Calculated properties

According to vdW-DF3-opt2, ScZrN2 (C2/m) has a DOS near E_F (about ±0.4 eV) of 0.229 states/eV per atom.
According to HSE03, neutral interstitial Ga in La2Pd3Ga4Sn (P-4m2) (30 atoms/cell) has a DOS near E_F (about ±0.4 eV) of 0.381 states/eV per atom.
At the optB88-vdW level, substitutional vanadium on the Al site in Ti2AlC MAX phase (P63/mmc) (1 of 8 replaced) shows a DOS near E_F (about ±0.4 eV) of 0.543 states/eV per atom, a spin polarization P close to the Fermi level of 6.01 %, a M_tot per cell of 2.645 μB and a largest on-site spin moment of 1.758 μB.
At the PBEsol level, TaWNi (Ima2) shows a DOS near E_F (about ±0.4 eV) of 0.838 states/eV per atom, a shear modulus (VRH average) of 135.2 GPa, a VRH-averaged elastic modulus E of 347.9 GPa, a highest Gamma-point phonon wavenumber of the calculated cell of 359.4 cm⁻¹, an energy relative to the composition-weighted average of W2Ni and Ta2Ni in their I4/mcm forms of -17.23 meV atom⁻¹ and a Poisson's ratio (Voigt–Reuss–Hill average) of 0.287.
At the r2SCAN level, WReSn (I4/mmm) (remark: doubtful) shows a DOS near E_F (about ±0.4 eV) of 0.354 states/eV per atom.
According to r2SCAN+SOC, SnPd7Te8 (P2/m) (intermediate defect pair) has a DOS near E_F (about ±0.4 eV) of 0.530 states/eV per atom.
According to HSE06, SiGe (I213) has a DOS near E_F (about ±0.4 eV) of 0.070 states/eV per atom.
At the PBEsol level, Hf3ScTi4P4 (I4mm) shows a DOS near E_F (about ±0.4 eV) of 0.542 states/eV per atom, a shear modulus (VRH average) of 96.80 GPa, a VRH-averaged elastic modulus E of 241.9 GPa, a highest Gamma-point phonon wavenumber of the calculated cell of 397.1 cm⁻¹, an energy relative to the composition-weighted average of ScTiP and HfTiP in their P4/nmm forms of -5.248 meV atom⁻¹ and a Poisson's ratio (Voigt–Reuss–Hill average) of 0.250.
According to r2SCAN+SOC, substitutional Pb on the Ti site in B27-titanium monoboride (25% Pb-doped) has a DOS near E_F (about ±0.4 eV) of 0.332 states/eV per atom.
According to PBEsol, In5Sb3S (P63/mcm) (at the lattice parameters of Sc5Sb3S) has a DOS near E_F (about ±0.4 eV) of 0.415 states/eV per atom.
According to PBEsol, cobalt monogermanide (Pnma) has a DOS near E_F (about ±0.4 eV) of 0.826 states/eV per atom and a highest Gamma-point phonon wavenumber of the calculated cell of 305.4 cm⁻¹.
At the PBEsol level, MnRuAs2P2 (P2/m) (superlattice, 1/1 stacking) shows a DOS near E_F (about ±0.4 eV) of 0.378 states/eV per atom, a spin polarization P close to the Fermi level of -54.92 % and a largest on-site spin moment of 1.032 μB.
At the HSEsol level, Hf3Ru2Ni (P4/mmm) shows a DOS near E_F (about ±0.4 eV) of 0.502 states/eV per atom.
According to r2SCAN+rVV10, substitutional Co on the Ge site in Sc3GeS2 (P-3m1) (1 of 4 replaced) has a DOS near E_F (about ±0.4 eV) of 0.476 states/eV per atom.
According to rev-vdW-DF2, TiRuAl (Amm2) has a DOS near E_F (about ±0.4 eV) of 1.025 states/eV per atom.
According to r2SCAN, a neutral Al monovacancy (site 5 of 6) in Ir3RhAl6 (P3m1) (30 atoms/cell) has a DOS near E_F (about ±0.4 eV) of 0.466 states/eV per atom.
According to HSE06, PbCdSn2TeSe3 (Pmmm) (remark: doubtful) has a DOS near E_F (about ±0.4 eV) of 0.078 states/eV per atom.
At the LDA level, β-niobium hemicarbide shows a DOS near E_F (about ±0.4 eV) of 0.501 states/eV per atom.
According to PBEsol, Ru3RhSn8 (P422) ((100) plane strained biaxially by -1%) has a DOS near E_F (about ±0.4 eV) of 0.571 states/eV per atom, a strain energy per atom of 3.179 meV atom⁻¹ and an average in-plane normal stress (+ tensile, − compressive) of -2.665 GPa.
According to r2SCAN+rVV10, Ni substituting for Cr in TaNb2CrN2 (P4/nmm) (1 in 8) has a DOS near E_F (about ±0.4 eV) of 0.546 states/eV per atom.
In the lab, CrAu4 (Au4X structure, I4/m) shows an ordered moment of 3.2 μB (for Cr, literature magnetic measurement). At the LDA level, CrAu4 (C2/m) shows a DOS near E_F (about ±0.4 eV) of 0.529 states/eV per atom and a largest on-site spin moment of 3.364 μB.
At the LDA level, Ga2AlN2As (P3m1) (pressurized to 6 GPa) shows a DOS near E_F (about ±0.4 eV) of 0.136 states/eV per atom.
According to MS-B86bl, substitutional Fe on the Pt site in RhPtSi (F-43m) (1 of 8 replaced) has a DOS near E_F (about ±0.4 eV) of 0.347 states/eV per atom, a spin polarization P close to the Fermi level of -12.09 %, a M_tot per cell of 3.047 μB and a largest on-site spin moment of 2.812 μB.
According to optB88-vdW, K substituting for Ba in BaPtGe (P213) (25% K) has a DOS near E_F (about ±0.4 eV) of 0.429 states/eV per atom.
At the r2SCAN+SOC level, BaSr3Ni4Si4 (I4mm) (pressurized to 3 GPa) shows a DOS near E_F (about ±0.4 eV) of 0.667 states/eV per atom.
At the r2SCAN level, Ta4CoGe (I422) shows a DOS near E_F (about ±0.4 eV) of 0.783 states/eV per atom and a highest Gamma-point phonon wavenumber of the calculated cell of 290.7 cm⁻¹.
According to vdW-DF3-opt2, a neutral La monovacancy in B2 LaTl (32 atoms/cell) has a DOS near E_F (about ±0.4 eV) of 0.906 states/eV per atom.
At the HSE06 level, Sr3Nb2TiO9 (P-3m1) shows a DOS near E_F (about ±0.4 eV) of 0.189 states/eV per atom.
According to PBEsol, Pt13Ni3 (Amm2) has a DOS near E_F (about ±0.4 eV) of 1.488 states/eV per atom, a spin polarization P close to the Fermi level of -22.07 % and a largest on-site spin moment of 0.826 μB.
At the r2SCAN+rVV10 level, Nb6Au7 (R-3m) shows a DOS near E_F (about ±0.4 eV) of 0.961 states/eV per atom.
According to r2SCAN, TaRuCoGa (F-43m) has a DOS near E_F (about ±0.4 eV) of 0.359 states/eV per atom, a spin polarization P close to the Fermi level of 93.36 % and a largest on-site spin moment of 1.106 μB.
At the r2SCAN level, Pt4Cu3AgPb8 (P-3m1) shows a DOS near E_F (about ±0.4 eV) of 0.464 states/eV per atom.